Task: estimate the DFT-r2SCAN result for CaSc5Au6 (space group Immm, orthorhombic).
Answer: volume per atom 19.9 A^3/atom

Task: estimate the r²SCAN+U result for AgCr3O8 (space group C2/m).
Answer: C46 8.7 GPa

Q: What does DFT-r2SCAN give for Y3RuGe3 (space group C2/m, monoclinic)?
A: The ΔEf is -0.91 eV/atom.

Q: What does DFT-r2SCAN give for ZrRh2Pd (space group P4/mmm, tetragonal)?
A: The Zr-4d N(EF) per eV per Zr atom is 0.39, the Rh-4d N(EF) per eV per Rh atom is 1.12 and the Pd-4d N(EF) per eV per Pd atom is 0.60.

Task: estimate the DFT-PBEsol result for CsCo2P2 (space group I4/mmm, tetragonal).
Answer: volume per atom 18.9 A^3/atom

Task: estimate the DFT-r2SCAN result for Pd3(AsO4)2 (space group P-1, triclinic).
Answer: avg. on-site spring constant k of Pd 330 N/m, avg. on-site spring constant k of As 683 N/m and avg. on-site spring constant k of O 267 N/m

Q: What does DFT-r2SCAN give for ordered RhSn0.5Si0.5 (space group Pmmn, orthorhombic)?
A: The ⟨q_Bader⟩(Rh) is -0.85 e, the ⟨q_Bader⟩(Sn) is 0.65 e and the ⟨q_Bader⟩(Si) is 1.04 e.

Q: What does r²SCAN+rVV10 give for Pm-3m HfRu(100) on R-3m HgIn(11-20)?
A: The ideal work of separation is 3.26 J m⁻², the shortest nearest-neighbor distance across the interface is 2.78 angstrom and the V_CPD is -0.07 eV.

Q: What does r²SCAN+rVV10 give for C5HBrClN3S (space group P2_1/c, monoclinic)?
A: The volume per atom is 14.9 A^3/atom.
Measurements on it find a volume of 15.42 Å³/atom (200 K, diffraction).

Q: What does DFT-r2SCAN give for In_Mn (6-fold site) in Mn2HfSnO6 (space group R3, rhombohedral) (1 out of 8)?
A: The substitution energy is 2.55 eV.

Q: What does r²SCAN+rVV10 give for LiBaScTe3 (space group Cmcm, orthorhombic)?
A: The volume per atom is 29.9 A^3/atom.

Q: What does DFT-r2SCAN give for Zr5NbAu2 (space group P-4m2, tetragonal)?
A: The volume per atom is 20.3 A^3/atom.

Task: estimate the r²SCAN+rVV10 with HSE06 band edges result for an AuSn(0001)/LaN(100) Schottky contact (remark: this method failed a lab check: a barrier's change between two metals on one substrate).
Answer: Schottky barrier height for electrons -0.32 eV and Schottky barrier height for holes 0.96 eV

Task: estimate the DFT-r2SCAN result for ordered Zr0.5Ti1.5Bi (space group C2/m, monoclinic).
Answer: ΔEf -0.21 eV/atom

Task: estimate the DFT-r2SCAN result for aluminum (space group P-62m, hexagonal).
Answer: plasma energy ħω_p 9.90 eV, √⟨v_F²⟩ 12.1 ×10⁵ m/s, λ × ρ0 6.51 ×10⁻¹⁶ Ω m², smallest intraband plasma frequency 9.43 eV, Drude plasma energy (maximum over directions) 10.12 eV and ρλ along the most favorable axis 6.37 ×10⁻¹⁶ Ω m²
Experiment gives Al (Fm-3m) a plasma energy of 14.8 eV and a product of resistivity and mean free path of 7.6 10⁻¹⁶ Ω m² (single crystal, by Fuchs' model, residual resistivity against thickness).

Q: What does r²SCAN+rVV10 give for ordered SrSe0.25S0.75 (space group C2/m, monoclinic) (at 300 kelvin)?
A: The 50% thermal conductivity accumulation frequency at 100 nm grain size is 75 cm⁻¹ and the 90% thermal conductivity accumulation frequency at 100 nm grain size is 135 cm⁻¹.

Q: What does r²SCAN+U give for MnAl2O4 (space group Imma)?
A: The pressure coefficient of the band gap dE_g/dP is 13.2 meV/GPa, the calculated band-gap deformation potential dE_g/d ln V is -2.71 eV, the calculated direct band gap deformation potential ∂Eg,dir/∂ln V is -2.71 eV, the d ln M/d ln V is 0.10 and the bulk modulus is 205 GPa.
Experiment gives MnAl2O4 (Fd-3m) a bulk modulus of 200 GPa (single crystal, Brillouin scattering).

Task: estimate the mTASK result for an atomically thin sheet of ordered W0.5Mo0.5S1.5Se0.5 (uniaxial ΔL/L0 = +1% along the in-plane direction orthogonal to a shortest lattice vector).
Answer: electron effective mass m* 0.35 m_0

Q: What does MGGAC give for orthorhombic CuGeO3 (space group Pmma) (+0.5% biaxial strain in the (001) plane) (remark: not the ground state)?
A: The total magnetic moment per atom is 0.20 Bohr magnetons per atom.

Q: What does DFT-r2SCAN give for Y5SiS4 (space group I4/m, tetragonal)?
A: The electronic density of states at the Fermi level N(EF) is 0.34 per eV per atom.

Task: estimate the DFT (LDA) result for calcium disulfide (space group I4/mcm, tetragonal).
Answer: bulk modulus B0 69 GPa

Q: What does DFT-r2SCAN give for crystalline HfAlC2/Al2O3, interfacial oxygen 2 nm⁻² (remark: a learned potential made the glass; this method failed its lab check)?
A: The effective work function is 3.516 eV.

Q: What does DFT-r2SCAN give for Sr2NiCu3 (space group Fmmm, orthorhombic)?
A: The ΔEf is 0.01 eV/atom.

Task: estimate the OFR2 result for Fe2CoAlC (space group P4/mmm, tetragonal) (at a pressure of 1.5 GPa).
Answer: near-Fermi-level density of states (DOS, window half-width ≈ 0.2 eV) 0.736 states/eV per atom, degree of spin polarisation around EF -45.64 % and largest local magnetic moment (spin contribution) 1.031 μB

Task: estimate the DFT-r2SCAN result for Sc2Ti4Cu3N3 (space group C2/c).
Answer: Sc-3d N(EF) per eV per Sc atom 0.70, Ti-3d N(EF) per eV per Ti atom 0.95, Cu-3d N(EF) per eV per Cu atom 0.19 and N-2p N(EF) per eV per N atom 0.095

Task: estimate the DFT-r2SCAN result for ordered Al1.5In0.5SiS (space group C2, monoclinic) (remark: doubtful).
Answer: harmonic mean of the directional hole effective masses 0.655 m_0

Task: estimate the r²SCAN+rVV10 shifted to the HSE06 gap result for AuTa2F12 (space group P-1, triclinic).
Answer: refractive index (589 nm, 33° from c) 1.57, refractive index at 589 nm in a direction 16° from the b axis 1.62 and refractive index at 589 nm in a direction 41° from the a axis 1.64

Q: What does HISS+SOC give for Fe_Mo (site 3 of 4) in Hf2Mo2C3Si (space group P3m1, trigonal) (25% Fe substitution)?
A: The near-Fermi-level density of states (DOS, window half-width ≈ 0.4 eV) is 0.251 states/eV per atom.

Task: estimate the DFT-r2SCAN result for ordered Sn0.5Ge0.5O2 (space group Pmmm, orthorhombic) (ε_[100] = +1.5%, uniaxial).
Answer: lowest zone-center optical phonon frequency (negative if imaginary) 95.22 cm⁻¹

Task: estimate the DD-RSH-CAM result for F_Se in 2H-molybdenum diselenide (space group P6_3/mmc, hexagonal).
Answer: emission linewidth at 300 K for electron capture by the +1 charge state 0.31 eV

Task: estimate the r²SCAN shifted to the HSE06 gap result for rubidium tetraperoxotantalate (space group I-42m, tetragonal).
Answer: long-wavelength refractive index 1.66, optical permittivity ε_opt 2.76, n(589 nm) 1.68, zero-frequency electronic birefringence Δn(0) 0.090, birefringence value (Δn) at λ = 589 nm 0.093 and constringence 57

Task: estimate the DFT-r2SCAN result for the (201) face of Ta3Si2 (space group P4/mbm, tetragonal) (top layer Si, then Ta).
Answer: displacement of surface silicon atoms away from the middle of the slab 0.11 angstrom